Computed values

Task: estimate the GGA-PBEsol result for C15 Ir2Nd.
Answer: lowest zone-centre optic mode frequency (negative when imaginary) 59.71 cm⁻¹

Task: estimate the r²SCAN result for the (110) facet of barium calcium cobalt nitride (BaCaCoN2) (space group No. 129).
Answer: specific surface energy 0.42 J m-2

Task: estimate the r²SCAN result for Pd8In2Al intermetallic (space group No. 71).
Answer: magnitude of CQ(Al) 6.94 MHz and highest pure quadrupole resonance frequency of aluminum 2.04 MHz

Q: What does GGA-PBEsol give for Sn5Se4Te (space group No. 71)?
A: The heat of formation is -0.40 eV atom⁻¹.

Task: estimate the HSE06 + spin-orbit coupling result for In0.25Al0.1875Ga0.5625As/Al0.4375Ga0.5625As0.75Sb0.25 on GaAs(001).
Answer: electron barrier from In0.25Al0.1875Ga0.5625As into Al0.4375Ga0.5625As0.75Sb0.25 0.371 eV, hole barrier from In0.25Al0.1875Ga0.5625As into Al0.4375Ga0.5625As0.75Sb0.25 -0.182 eV, calculated energy gap of In0.25Al0.1875Ga0.5625As 1.26 eV and calculated energy gap of Al0.4375Ga0.5625As0.75Sb0.25 1.45 eV

Task: estimate the HSE result for the (10-11) facet of titanium tantalum oxide (TiTa3O6) (space group No. 148) (O termination above O and Ta, from the bulk band edges).
Answer: surface IP 4.74 eV

Q: What does HSE give for Th3P4-type Th3Sb4?
A: The calculated min. direct gap is 0.58 eV and the calculated band gap including spin-orbit coupling is 0.09 eV.

Task: estimate the r²SCAN result for D03 Fe3Ge.
Answer: largest site-resolved magnetic moment 2.71 μB, magnetization 1.76 T, magnitude of the spin polarisation of the Fermi-level density of states 47 % and magnetic energy difference ΔE = E_other − EFM (lowest-energy other order) 96 meV per magnetic atom
Experiment gives it a saturation moment per atom of 1.323 μB (saturation magnetisation). Experiment gives Fe3Ge (Pm-3m) an ordered moment of 2.2 μB (for Fe, by magnetisation measurements).